DFT results

Compound & Symmetry & Method & Average volume per atom [Å3/atom] & measured \\
\hline
VOF3 (vanadium oxytrifluoride) & P4_1 & DFT-r2SCAN & 12.3 & VOF3 (P21/c): volume = 13.02 Å³/atom (183 K, diffraction) \\